- I$_{2}$O$_{5}$ [Fdd2]: r2SCAN+rVV10 enthalpy of formation -0.21 eV/atom [experiment: I2O5 (P21/c): formation enthalpy -158.1 kJ/mol, or -0.2341 eV/atom]
- NbBC [Cmcm]: DFT (PBEsol) ρ(300 K) 15.0 μΩ·cm
- WSrSe$_{4}$ [I4$_{1}$/a]: PET-OMAD-S (machine-learned potential) bulk modulus K 32 GPa
- IrTeI [C2/m]: r2SCAN+rVV10 magnetic moment per atom 0.00 μ_B/atom
- Li$_{3}$SbO$_{4}$ [P2/c]: AFQMC on cohesion (with the RPA's size correction) cohesive energy from auxiliary-field quantum Monte Carlo 4.38 eV/atom, correlation share of E$_{coh}$ 42 %
- NiYC$_{2}$ [Amm2]: DFT (PBEsol) crystallographic density D$_{x}$ 6.031 g/cm³, average nearest-neighbour interatomic distance 1.817 Å, unit-cell edge length a 3.560 Å, length of lattice vector b 4.480 Å, c 5.927 Å, ⟨d$_{NN}$⟩ (Y site, 14-fold coordination) 2.755 Å [experiment: a = 3.573, b = 4.508, c = 6.035 Å (orthorhombic CeNiC2-type, Amm2 setting, powder XRD, on the paper's own axes)]
- B$_{3}$N$_{2}$P [Imm2]: DFT (r2SCAN) unit-cell edge length a 2.788 Å, length of lattice vector b 8.422 Å, c 3.948 Å, crystallographic density D$_{x}$ 3.276 g/cm³, average nearest-neighbour interatomic distance 1.643 Å
- Ti$_{3}$N$_{2}$O$_{3}$ [Cm]: DFT (PBE) (remark: doubtful) harmonic average of the effective mass of holes over crystal directions 1.025 m_e
- ReSr$_{2}$LiH$_{6}$ [Fm$\bar{3}$m]: DFT (PBE) enthalpy of formation -0.42 eV/atom
- wurtzite MgO [P6$_{3}$mc], +1.5% equibiaxial strain in (11$\bar{2}$0): MACE-MPA-0 (machine-learned potential) softest optical mode frequency at q = 0 (negative if unstable) 172.2 1/cm
- (111) surface of platinum strained by −2%: PBE d-band centre position E$_{d}$ -2.34 eV, lowest ΔE for place exchange with the second layer 0.00 eV, offset of OH above the linear scaling relation 0.33 eV, overpotential for the oxygen reduction reaction 0.650 V
- FeMnGd [Imma]: DFT (r2SCAN) maximum magnetic moment on an individual atom 7.67 μ_B, volume magnetization μ$_{0M}$ 0.45 T, unsigned degree of spin polarisation at E$_{F}$ 76 %, energy advantage of parallel spin alignment over the best alternative arrangement -206 meV per magnetic atom
- NaMg2PCl2 [P-3m1]: G0W0 with the Bethe-Salpeter equation (from r2SCAN) lowest direct exciton energy (G0W0+BSE) 4.04 eV, calculated E$_{b}$ of the optical-gap exciton 0.30 eV
- LuUO4 [R-3m]: r2SCAN+rVV10 cell volume per atom 12.4 Å3/atom
- ZrHfOCl$_{2}$ [P3m1]: r2SCAN+rVV10 magnetic moment per atom 0.00 μ_B/atom
- AuHg$_{2}$S$_{2}$F [P2$_{1}$]: hybrid DFT (HSE06) calculated direct band gap 2.99 eV
- SrCaIBr3 [P21]: r2SCAN+rVV10 crystallographic density D$_{x}$ 4.15 g/cm³, ΔE vs. competing phases 31 meV atom⁻¹, crystal binding energy relative to isolated atoms 3.90 eV/atom
- 2H-CuFeO2 [P63/mmc]: r2SCAN+U enthalpy of formation -1.26 eV/atom [experiment: CuFeO2 (R-3m): formation enthalpy -127.3 kcal/mol, or -1.38 eV/atom (single crystal, 298 K)]
- Co$_{2}$Li$_{5}$F$_{12}$ [C2]: r2SCAN+U calculated bandgap energy 1.83 eV
- rock-salt LaAs: DFT (r2SCAN) cell volume per atom 29.8 Å3/atom [experiment: volume 29.09 Å³/atom (diffraction)]
- NiY$_{2}$O$_{2}$ [I4/mmm]: DFT (r2SCAN) width of the photon-energy range with indefinite permittivity 0.00 eV, CIELAB chroma C*$_{ab}$ 10, L* 68, CIELAB red–green component 8, CIELAB yellow-blue coordinate b* 4, planar-surface α$_{s}$ 59 %
- NbHfS$_{4}$ [P2/m]: DFT (r2SCAN) crystallographic density D$_{x}$ 5.08 g/cm³, ΔE vs. competing phases 66 meV atom⁻¹, crystal binding energy relative to isolated atoms 5.54 eV/atom, DOS(E$_{F}$) 0.40 per eV per atom
- KNaSn2O3 [Cm]: PET-MAD, harmonic (on a structure that the potential relaxed and DFT didn't) frequency of the softest zone-centre optic mode with a machine-learning interatomic potential (negative when imaginary) 72 1/cm, MLIP highest zone-center phonon frequency without the non-analytical correction 656 1/cm, lowest cell-doubling zone-boundary phonon frequency (MLIP, imaginary modes shown as negative) 37 1/cm, imaginary soft-mode frequency from an ML potential (most negative value, 0 if none) 0 1/cm, MLIP maximum phonon frequency 681 1/cm, average vibrational frequency calculated with a machine-learned force field 238 1/cm
- L12 TaIr3 [Pm-3m]: DFT (r2SCAN) elastic stiffness c44 270.9 GPa, Poisson's ratio (Voigt–Reuss–Hill average) 0.238, longitudinal wave velocity of the polycrystalline aggregate 5.547 km s⁻¹, polycrystalline transverse sound velocity 3.254 km s⁻¹, elastic Debye temperature θ$_{D}$ 436.6 K